1. Sn₂PtLa (Immm): r²SCAN volume 25 Å³ per atom
2. Al₃InPSb₃ (R3m): PET-MAD-S 1.6 (machine-learned potential) volume 28 Å³ per atom
3. GaAg₂BO₄ (Pc): r²SCAN volume 11 Å³ per atom
4. TlGa4AlP6 (P3m1): r²SCAN volume 21 Å³ per atom
5. GaSb₃As₄ (P3̄m1): r²SCAN volume 24 Å³ per atom
6. Ga₂Y (P6/mmm): GGA-PBEsol volume 20 Å³ per atom; vs measured: volume 21.10 Å³/atom (diffraction)
7. CuIr₆Ti₅ (Immm): MACE-MPA-0 (machine-learned potential) volume 15 Å³ per atom
8. SrSO₄ (strontium sulfate) (Cmcm): r²SCAN volume 15 Å³ per atom; vs measured: SrSO4 (Pnma): volume 12.83 Å³/atom (diffraction)
9. CrTiCl6 (C2/c): r²SCAN+U+rVV10 volume 23 Å³ per atom
10. Sr₄P₂ClBr (P2/m): PET-OMAD-S+D3(BJ) (machine-learned potential) volume 28 Å³ per atom
11. Pb₂SnZn₃As₃Sb₃ (Cm): SG4 volume 28 Å³ per atom
12. Hg₃MnSe₄ (P4̄3m), without spin polarization: GGA-PBEsol volume 27 Å³ per atom
13. stannite copper zinc germanium sulfide (I4̄2m): HSE volume 19 Å³ per atom
14. BeK₂Cs₂As₂ (R3̄m): GGA-PBEsol volume 38 Å³ per atom
15. Zr₂MnTl₂S₆ (C2/m): r²SCAN+rVV10 volume 24 Å³ per atom
16. ordered Zr₂Si₀.₇₅Ge₀.₂₅ (P422): GGA-PBEsol volume 19 Å³ per atom